| Crystal | Space group | Theory | Result | measured |
|---|---|---|---|---|
| RaPuO₄(OH)·H₂O | P1̄ | DFT (r2SCAN) | electron density-of-states effective mass 10 m0; Nc at 300 K 8.4e+20 cm⁻³; energy of the next same-spin conduction band above the lowest conduction band 0.01 eV; spin splitting between the conduction band edges 0.03 eV; valence band DOS mass 26 m0; valence-band effective DOS at 300 K 3.4e+21 cm⁻³ | - |
| DyYN2 | P4/mmm | DFT (r2SCAN) | electron density-of-states effective mass 0.59 m0; Nc at 300 K 1.1e+19 cm⁻³; energy separation to the next conduction band 0.00 eV; hole effective mass 0.49 m0; valence band DOS mass 1.2 m0; valence-band effective DOS at 300 K 3.2e+19 cm⁻³ | - |
| 3R-indium(II) selenide | - | r2SCAN+rVV10 | electron density-of-states effective mass 0.12 m0; Nc at 300 K 1.1e+18 cm⁻³; energy separation to the next conduction band 1.64 eV; hole effective mass 0.30 m0; valence band DOS mass 0.67 m0; valence-band effective DOS at 300 K 1.4e+19 cm⁻³ | hole mass 0.73 m_e (3-layer polytype, in the basal plane, photoluminescence of acceptor levels) |
| AcCr₃B₄O₁₂ | R32 | r2SCAN+U | electron density-of-states effective mass 4.8 m0; Nc at 300 K 2.6e+20 cm⁻³; energy of the next same-spin conduction band above the lowest conduction band 0.11 eV; spin splitting between the conduction band edges 0.20 eV; hole effective mass 7.3 m0; valence band DOS mass 6.2 m0 | - |
| C₁₀H₁₅ClCuN₂O₂S | P1̄ | r2SCAN+rVV10 | electron density-of-states effective mass 15 m0; Nc at 300 K 1.5e+21 cm⁻³; energy of the next same-spin conduction band above the lowest conduction band 1.31 eV; valence band DOS mass 14 m0; valence-band effective DOS at 300 K 1.3e+21 cm⁻³; valence-band separation Ev1 − Ev2 within the VBM spin channel 0.62 eV | - |
| K2NaVCl6 | Fm-3m | r2SCAN+U+rVV10 | electron density-of-states effective mass 7.3 m0; Nc at 300 K 5e+20 cm⁻³; energy of the next same-spin conduction band above the lowest conduction band 1.17 eV; hole effective mass 10 m0; valence band DOS mass 12 m0; valence-band effective DOS at 300 K 1e+21 cm⁻³ | - |
| In₃YSe₆ | P2₁/m | r2SCAN+rVV10 | electron density-of-states effective mass 0.12 m0; Nc at 300 K 1.1e+18 cm⁻³; energy separation to the next conduction band 0.64 eV; hole effective mass 1.1 m0; valence band DOS mass 2.1 m0; valence-band effective DOS at 300 K 7.6e+19 cm⁻³ | - |
| VPuCsCl₆ | P312 | r2SCAN+U+rVV10 | electron density-of-states effective mass 13 m0; Nc at 300 K 1.2e+21 cm⁻³; energy of the next same-spin conduction band above the lowest conduction band 0.01 eV; spin splitting between the conduction band edges 1.62 eV; valence band DOS mass 22 m0; valence-band effective DOS at 300 K 2.6e+21 cm⁻³ | - |
| ThLaN₂I | P2₁/m | r2SCAN+rVV10 | electron density-of-states effective mass 1.8 m0; Nc at 300 K 5.8e+19 cm⁻³; energy separation to the next conduction band 0.00 eV; hole effective mass 1.6 m0; valence band DOS mass 5.8 m0; valence-band effective DOS at 300 K 3.5e+20 cm⁻³ | - |
| Ti₂CaBaO₆ | Amm2 | DFT (r2SCAN) | electron density-of-states effective mass 1.8 m0; Nc at 300 K 6.3e+19 cm⁻³; energy separation to the next conduction band 1.08 eV; hole effective mass 1.5 m0; valence band DOS mass 3.3 m0; valence-band effective DOS at 300 K 1.5e+20 cm⁻³ | - |
| NbCu₂CsTe₄ | Pna2₁ | r2SCAN+rVV10 | electron density-of-states effective mass 3.3 m0; Nc at 300 K 1.5e+20 cm⁻³; energy separation to the next conduction band 0.00 eV; hole effective mass 0.87 m0; valence band DOS mass 1.4 m0; valence-band effective DOS at 300 K 3.9e+19 cm⁻³ | - |
| AuLiSe | Fddd | DFT (r2SCAN) | electron density-of-states effective mass 0.28 m0; Nc at 300 K 3.7e+18 cm⁻³; energy separation to the next conduction band 0.47 eV; hole effective mass 0.81 m0; valence band DOS mass 1.3 m0; valence-band effective DOS at 300 K 3.8e+19 cm⁻³ | - |
| InTl₂Br₅ | I4mm | r2SCAN+rVV10 | electron density-of-states effective mass 0.53 m0; Nc at 300 K 9.8e+18 cm⁻³; energy separation to the next conduction band 2.05 eV; hole effective mass 2.7 m0; valence band DOS mass 8.4 m0; valence-band effective DOS at 300 K 6.1e+20 cm⁻³ | - |
| C₄H₁₂ClP | P6₃mc | r2SCAN+rVV10 | electron density-of-states effective mass 0.60 m0; Nc at 300 K 1.2e+19 cm⁻³; energy separation to the next conduction band 0.48 eV; hole effective mass 18 m0; valence band DOS mass 25 m0; valence-band effective DOS at 300 K 3e+21 cm⁻³ | - |
| NaMg₃H₂As₃O₁₂ | C2/c | DFT (r2SCAN) | electron density-of-states effective mass 0.44 m0; Nc at 300 K 7.3e+18 cm⁻³; energy separation to the next conduction band 1.74 eV; hole effective mass 5.4 m0; valence band DOS mass 7.0 m0; valence-band effective DOS at 300 K 4.6e+20 cm⁻³ | - |
| Hg₄Ag₅P₈Cl₅ | C2/m | DFT (r2SCAN) | electron density-of-states effective mass 0.88 m0; Nc at 300 K 2.1e+19 cm⁻³; energy separation to the next conduction band 0.31 eV; hole effective mass 1.7 m0; valence band DOS mass 4.3 m0; valence-band effective DOS at 300 K 2.3e+20 cm⁻³ | - |
| Au₂Sb₃Xe₂F₁₉ | P1̄ | r2SCAN+rVV10 | electron density-of-states effective mass 16 m0; Nc at 300 K 1.5e+21 cm⁻³; energy separation to the next conduction band 2.15 eV; hole effective mass 6.7 m0; valence band DOS mass 10 m0; valence-band effective DOS at 300 K 8.1e+20 cm⁻³ | - |
| RbRuO4 | I41/a | DFT (r2SCAN) | electron density-of-states effective mass 8.3 m0; Nc at 300 K 6e+20 cm⁻³; energy of the next same-spin conduction band above the lowest conduction band 0.30 eV; hole effective mass 25 m0; valence band DOS mass 29 m0; valence-band effective DOS at 300 K 3.9e+21 cm⁻³ | - |
| Sr3In2O5Br2 | I4/mmm | r2SCAN+rVV10 | electron density-of-states effective mass 0.34 m0; Nc at 300 K 4.9e+18 cm⁻³; energy separation to the next conduction band 1.03 eV; hole effective mass 0.79 m0; valence band DOS mass 2.3 m0; valence-band effective DOS at 300 K 8.8e+19 cm⁻³ | - |
| PbPdIO6 | C2 | DFT (r2SCAN) | electron density-of-states effective mass 3.1 m0; Nc at 300 K 1.4e+20 cm⁻³; energy of the next same-spin conduction band above the lowest conduction band 0.29 eV; hole effective mass 3.1 m0; valence band DOS mass 2.9 m0; valence-band effective DOS at 300 K 1.2e+20 cm⁻³ | - |
| USr₂Tl₃Se₆ | C2/m | r2SCAN+rVV10 | electron density-of-states effective mass 7.9 m0; Nc at 300 K 5.6e+20 cm⁻³; energy of the next same-spin conduction band above the lowest conduction band 0.01 eV; hole effective mass 0.96 m0; valence band DOS mass 1.0 m0; valence-band effective DOS at 300 K 2.6e+19 cm⁻³ | - |
| nickelous sulfate (NiSO₄) | Pmn2₁ | r2SCAN+U | electron density-of-states effective mass 22 m0; Nc at 300 K 2.6e+21 cm⁻³; energy of the next same-spin conduction band above the lowest conduction band 0.00 eV; hole effective mass 11 m0; valence band DOS mass 11 m0; valence-band effective DOS at 300 K 9.4e+20 cm⁻³ | - |
| manganese(II) tellurite (MnTeO₃) | Pnma | r2SCAN+U | electron density-of-states effective mass 1.5 m0; Nc at 300 K 4.6e+19 cm⁻³; energy of the next same-spin conduction band above the lowest conduction band 0.01 eV; hole effective mass 2.6 m0; valence band DOS mass 5.4 m0; valence-band effective DOS at 300 K 3.2e+20 cm⁻³ | - |
| Ba2SrTc2N6 | C2/m | DFT (r2SCAN) | electron density-of-states effective mass 3.1 m0; Nc at 300 K 1.4e+20 cm⁻³; energy separation to the next conduction band 0.41 eV; hole effective mass 2.9 m0; valence band DOS mass 5.2 m0; valence-band effective DOS at 300 K 2.9e+20 cm⁻³ | - |
| C₁₉H₁₄IN | P1̄ | r2SCAN+rVV10 | electron density-of-states effective mass 8.4 m0; Nc at 300 K 6.1e+20 cm⁻³; energy separation to the next conduction band 0.11 eV; hole effective mass 5.7 m0; valence band DOS mass 6.5 m0; valence-band effective DOS at 300 K 4.1e+20 cm⁻³ | - |
| BaLiRbCl₄ | P2₁/m | r2SCAN+rVV10 | electron density-of-states effective mass 0.49 m0; Nc at 300 K 8.5e+18 cm⁻³; energy separation to the next conduction band 0.64 eV; hole effective mass 1.6 m0; valence band DOS mass 4.6 m0; valence-band effective DOS at 300 K 2.4e+20 cm⁻³ | - |
| Li2HfTiPt2Ga2 | P-4m2 | DFT (r2SCAN) | electron density-of-states effective mass 1.4 m0; Nc at 300 K 4.1e+19 cm⁻³; energy separation to the next conduction band 0.01 eV; hole effective mass 0.96 m0; valence band DOS mass 5.9 m0; valence-band effective DOS at 300 K 3.6e+20 cm⁻³ | - |
| Cu2SiO3 | Cmc21 | DFT (r2SCAN) | electron density-of-states effective mass 0.81 m0; Nc at 300 K 1.8e+19 cm⁻³; energy separation to the next conduction band 1.73 eV; hole effective mass 2.1 m0; valence band DOS mass 2.9 m0; valence-band effective DOS at 300 K 1.2e+20 cm⁻³ | - |
| EuKFr₂Br₆ | Fm3̄m | r2SCAN+rVV10 | electron density-of-states effective mass 2.4 m0; Nc at 300 K 9.4e+19 cm⁻³; energy of the next same-spin conduction band above the lowest conduction band 4.60 eV; spin splitting between the conduction band edges 4.23 eV; hole effective mass 3.0 m0; valence band DOS mass 2.6 m0 | - |
| BiY₃Pb₄O₁₄ | R3̄m | DFT (r2SCAN) | electron density-of-states effective mass 0.58 m0; Nc at 300 K 1.1e+19 cm⁻³; energy separation to the next conduction band 1.88 eV; hole effective mass 1.7 m0; valence band DOS mass 3.8 m0; valence-band effective DOS at 300 K 1.8e+20 cm⁻³ | - |
| CaS₂O₆ | R3 | r2SCAN+rVV10 | electron density-of-states effective mass 1.7 m0; Nc at 300 K 5.5e+19 cm⁻³; energy separation to the next conduction band 0.69 eV; hole effective mass 3.0 m0; valence band DOS mass 12 m0; valence-band effective DOS at 300 K 1e+21 cm⁻³ | - |
| Tl₂Ca₄O₉C | Imm2 | DFT (r2SCAN) | electron density-of-states effective mass 0.59 m0; Nc at 300 K 1.1e+19 cm⁻³; energy separation to the next conduction band 1.18 eV; hole effective mass 2.1 m0; valence band DOS mass 3.0 m0; valence-band effective DOS at 300 K 1.3e+20 cm⁻³ | - |